{"formula": "Ag₂Cu₂TeO₆", "sg": "C2/m", "case": "at 600 K", "xc": "r2SCAN meta-GGA", "median phonon MFP for thermal transport [nm]": 6.5, "median speed of heat-carrying phonons [km s⁻¹]": 2.6, "median phonon lifetime (heat-carrying modes) [ps]": 2.2}
{"formula": "magnesium nickel nitride (Mg₂Ni₆N)", "sg": "Fm3̄m", "xc": "r2SCAN meta-GGA", "shear modulus G [GPa]": 60.7, "Young's modulus [GPa]": 162, "ν": 0.34, "crystallographic density Dx [g/cm3]": 6.94, "inverse volume compressibility [GPa]": 167, "universal anisotropy index A^U": 0.54}
{"formula": "CsSmSiS₄", "sg": "P2₁2₁2₁", "case": "silicon vacancy, in the growth that favours it most", "xc": "r2SCAN+rVV10 with HSE06 band edges", "formation energy for EF in the middle of the band gap [eV]": 1.55}
{"formula": "C₁₃H₁₅FO₂", "sg": "P1̄", "xc": "r2SCAN+rVV10", "E(VB) − E(VB−1) [eV]": 0.00}
{"formula": "Ni2RhSe6", "sg": "C2/m", "xc": "r2SCAN+rVV10", "elastic modulus c44 [GPa]": 52.6, "elastic modulus c55 [GPa]": 39.8, "elastic modulus c66 [GPa]": 18.8, "elastic modulus c15 [GPa]": 19.6, "elastic modulus c25 [GPa]": 9.6, "elastic modulus c35 [GPa]": 32.3}
{"formula": "C₂₀H₁₄N₂O₈", "sg": "P1̄", "case": "self-trapped electron polaron", "xc": "r2SCAN+rVV10", "remark": "the carrier may be free", "EST [eV]": 0.28, "Ec − Et [eV]": 0.67, "distortion energy E_dist [eV]": 0.39}
{"formula": "SiC", "sg": "P3m1", "case": "-2% biaxial strain in the (11-20) plane", "xc": "DFT-LDA", "hole effective mass (harmonic mean over directions) [m_0]": 0.586, "experiment": "unstrained SiC (4H, P63mc): hole mass = 1 m_e (density-of-states)"}
{"formula": "cadmium zinc selenide (Cd₂ZnSe₃)", "sg": "Imm2", "xc": "r2SCAN+rVV10", "specific heat (300 K) [kJ/(kg K)]": 0.273}
{"formula": "CaMgP₂O₇", "sg": "P1̄", "case": "magnesium vacancy", "xc": "r2SCAN with HSE06 band edges", "zero-phonon line for electron capture in charge state -1 [eV]": 4.75, "lattice reorganization energy λ (e⁻ capture, initial q = -1) [eV]": 1.67, "average phonon energy for electron capture in charge state -1 [meV]": 77, "lower-bound estimate of the Huang–Rhys parameter S for electron trapping in charge state -1": 21.6, "classical electron capture barrier for charge state -1 [eV]": 1.43, "photoluminescence peak energy for radiative recombination of a conduction-band electron with the defect in charge state -1 [eV]": 3.09}
{"formula": "Ti3Mo2B4C4", "sg": "R-3m", "xc": "DFT (PBEsol)", "crystallographic density Dx [g/cm3]": 5.97, "energy relative to the most stable decomposition products [meV atom⁻¹]": 205, "density of states at the Fermi energy [per eV per atom]": 0.03}
{"formula": "α-N", "sg": "Pa3̄", "case": "at 4.5 GPa", "xc": "HSE06+BSE", "binding energy of the lowest Q = 0 exciton [eV]": 4.921, "refractive index at 589 nm including excitonic effects": 1.514, "experiment": "N2 (Pa-3): refractive index = 1.252 (film, at 670 nm, 19 K, two-angle laser interferometry)"}
{"formula": "magnesium tantalum nitride (Mg₂TaN₃)", "sg": "Cmc2₁", "xc": "r2SCAN+rVV10", "r2SCAN-BTE κl ∥ a at 300 K [W/m·K]": 31.73, "b-axis lattice thermal conductivity at 300 K from the Boltzmann transport equation with r2SCAN [W/m·K]": 31.90, "phonon thermal conductivity along the c axis at 300 K from r2SCAN Boltzmann transport calculations [W/m·K]": 37.65, "phonon MFP at 50% of cumulative κL at 300 K from the Boltzmann transport equation with r2SCAN [nm]": 176.8, "isotopically pure average lattice thermal conductivity at 300 K (r2SCAN, BTE) [W/m·K]": 34.51, "r2SCAN BTE 4ph share of heat-carrying phonon scattering at T = 300 K [%]": 2.2}
{"formula": "Au₆Zn intermetallic", "sg": "P4/mmm", "xc": "r2SCAN meta-GGA", "principal EFG component Vzz at the Zn site [×10²¹ V/m²]": -0.66, "η of the EFG at Zn": 0.00, "size of the Zn NMR quadrupolar coupling CQ [MHz]": 1.95, "frequency of the uppermost Zn NQR line [MHz]": 0.586}
{"formula": "SnGe4O9", "sg": "C2", "xc": "r2SCAN meta-GGA", "Fröhlich polaron constant α of conduction electrons": 4.89, "stabilisation energy of the electron polaron [meV]": 239, "αh": 7.43, "average LO phonon energy [meV]": 45}
{"formula": "In₇Se₂S₇", "sg": "P3m1", "xc": "r2SCAN+rVV10, for the best-conducting or the mean polarisation", "photon energy at which the interband ε2 reaches 1 for the best-conducting or the mean polarization [eV]": 2.53, "energy of the lowest-lying plasmon mode for the most conducting or the mean polarization [eV]": 0.95}
{"formula": "Na3LiPb2O6", "sg": "C2/m", "xc": "r2SCAN meta-GGA", "electron effective mass [m_0]": 0.36}
{"formula": "Pb₄SnSeTe₄", "sg": "R3̄m", "xc": "PET-OMat-S (machine-learned potential)", "c44 [GPa]": 32.48, "Poisson's ratio from the Hill-averaged bulk and shear moduli": 0.287, "aggregate compressional wave velocity VP [km s⁻¹]": 2.913, "transverse wave speed cT in a polycrystalline solid [km s⁻¹]": 1.593, "Debye temperature ΘD from the average sound velocity [K]": 163.5}
{"formula": "C4H20Cl6Ir2O6", "sg": "P-1", "case": "+0.8% biaxial strain in the (001) plane", "xc": "r2SCAN+D3(BJ)", "theoretical lowest direct bandgap [eV]": 2.507}
{"formula": "FeCrO₂F₂", "sg": "Pmm2", "xc": "r2SCAN+U+rVV10", "shear modulus G [GPa]": 54.5, "Young's modulus [GPa]": 133, "ν": 0.22, "crystallographic density Dx [g/cm3]": 4.53, "inverse volume compressibility [GPa]": 57.2, "universal anisotropy index A^U": 3.7}
{"formula": "cobalt protactinium molybdenum oxide (CoPa₂MoO₈)", "sg": "I4̄", "xc": "r2SCAN+U", "NN Mo–O separation [Å]": 1.98, "NN Co–O separation [Å]": 2.06, "NN Pa–O separation [Å]": 2.25}
{"formula": "ScMgAg intermetallic", "sg": "P6̄2m", "xc": "r2SCAN meta-GGA", "bare conduction-electron plasma energy Ep [eV]": 3.83, "lowest bare plasma energy over all polarisations [eV]": 3.26, "energy of the lowest plasmon mode [eV]": 4.49, "transparency window width above the plasmon energy [eV]": 0.00, "plasmonic FOM (−Re ε/Im ε) at 633 nm": 0.71, "absorptance averaged over the solar spectrum in the opaque limit [%]": 35}
{"formula": "ordered Mg₀.₅Zn₀.₅O", "sg": "Pna2₁", "xc": "DFT (PBEsol)", "average volume per atom [Å3/atom]": 11.9}
{"formula": "magnesium zirconium sulfide (MgZr₄S₈)", "sg": "C2/m", "xc": "r2SCAN meta-GGA", "D(EF) [per eV per atom]": 0.39}
{"formula": "WAl5", "sg": "R32", "case": "+3.6% uniaxial strain along [1-100], other dimensions held", "xc": "DFT (PBEsol)", "frequency of the lowest Γ-point optical mode (negative values denote imaginary frequencies) [cm-1]": 136.5}